First-principles data

the Sc$_3$SeS$_2$ (001) surface (Immm) (slab thickness = 16.7 Å) was studied in MS-B86bl, where its density of states within about 0.2 eV of the Fermi level equals 0.615 states/eV per atom.
Within DFT (LDA), TiAu$_2$ (I4/mmm) is found to have a density of states within about 0.2 eV of the Fermi level of 0.702 states/eV per atom, a mean Fermi velocity of 1.618 10⁵ m/s and a largest spin moment on one atom of 0.000 μB.
Mo3WN4 (P-6m2) was studied in AM05, where its density of states within about 0.2 eV of the Fermi level equals 0.518 states/eV per atom.
Within DFT-PBEsol, the TaNi$_2$Ga (110) surface (Fm$\bar{3}$m) (slab thickness = 6.3 Å) is found to have a density of states within about 0.2 eV of the Fermi level of 0.893 states/eV per atom.
CrPt$_7$ (I4/mmm) (uniaxial strain ε = -1.5% along [001]) was studied in N12, where its density of states within about 0.2 eV of the Fermi level equals 1.410 states/eV per atom, its spin polarisation near the Fermi level equals 34.43 % and its largest spin moment on one atom equals 2.418 μB.
The (010) surface of WMo2Ge6 (Immm) (8.2 Å film) was studied in hybrid DFT (HSE06), where its density of states within about 0.2 eV of the Fermi level equals 0.412 states/eV per atom.
Within v2-sregTM, A15 Nb3Sn (Pm-3n) (+2% uniaxial strain along [111], other dimensions held) is found to have a density of states within about 0.2 eV of the Fermi level of 1.437 states/eV per atom.
When unstrained NiSi2 (Fm-3m) is measured, the plasma energy is 4.6 eV (Drude fit to optical constants). When unstrained NiSi2 (Fm-3m) is measured, the plasma energy is 4.6 eV. Within DFT (r2SCAN), NiSi2 (Fm-3m) (+2% biaxial strain in the (001) plane, other dimensions held) is found to have a density of states within about 0.2 eV of the Fermi level of 0.279 states/eV per atom, a mean Fermi velocity of 6.827 10⁵ m/s, a Drude plasma energy (mean over directions) of 5.489 eV, a Drude plasma energy (in the basal plane) of 5.529 eV, a Drude plasma energy (along c) of 5.409 eV and a resistivity times mean free path, ρλ (mean over directions) of 13.56 10⁻¹⁶ Ω m².
CaRhAs (P-6m2) was studied in hybrid DFT (HSE06), where its density of states within about 0.2 eV of the Fermi level equals 0.521 states/eV per atom and its mean Fermi velocity equals 5.747 10⁵ m/s.
Within optB88-vdW, Cr$_6$PdPtN$_2$ (Fm$\bar{3}$m) (+4.5% shear, axes [001] and [110]) is found to have a density of states within about 0.2 eV of the Fermi level of 1.400 states/eV per atom and a largest spin moment on one atom of 0.002 μB.
BaCuP (P63/mmc) was studied in DFT-PBEsol, where its density of states within about 0.2 eV of the Fermi level equals 0.180 states/eV per atom, its shear modulus (Hill average) equals 40.01 GPa, its Young's modulus (Hill average) equals 100.0 GPa, its elastic constant C11 equals 125.1 GPa, its elastic constant C12 equals 34.23 GPa and its elastic constant C13 equals 44.20 GPa.
Within r2SCAN+rVV10, the SrCo$_2$Sb$_2$ (101) surface (I4/mmm) (slab thickness = 8.0 Å) is found to have a density of states within about 0.2 eV of the Fermi level of 0.632 states/eV per atom, a spin polarisation near the Fermi level of -13.77 % and a largest spin moment on one atom of 1.747 μB.